Values from experiment

Researchers measured HgGa2Se4 (ordered tetragonal, I-4, Z = 2) and found that its cell volume V is 352.1 Å³, or 25.15 Å³ per atom. When Hf3Si2 (U3Si2 type, P4/mbm, Z = 2) is measured, the cell volume V is 179.9 Å³, or 17.99 Å³ per atom. When CsDySiS4 (P212121, Z = 4, diffraction) is measured, the cell volume V is 747.9 Å³, or 26.71 Å³ per atom. Researchers measured SbCl5 (P21/c, Z = 8, diffraction) and found that its cell volume V is 1309 Å³, or 27.27 Å³ per atom. Researchers measured SrCd2Ge2 (ThCr2Si2 type, I4/mmm, Z = 2, X-ray diffraction) and found that its cell volume V is 241.8 Å³, or 24.18 Å³ per atom. When CeCu2Si2 (ThCr2Si2 type, I4/mmm, Z = 2) is measured, the cell volume V is 167.4 Å³, or 16.74 Å³ per atom. When H24PtC6I4N4O2 (Cmcm, 164 atoms per cell, 293 K, diffraction) is measured, the cell volume V is 1935 Å³, or 11.80 Å³ per atom. Researchers measured VO2 (rutile R, P42/mnm, Z = 2, high-temperature phase) and found that its cell volume V is 59.21 Å³, or 9.87 Å³ per atom.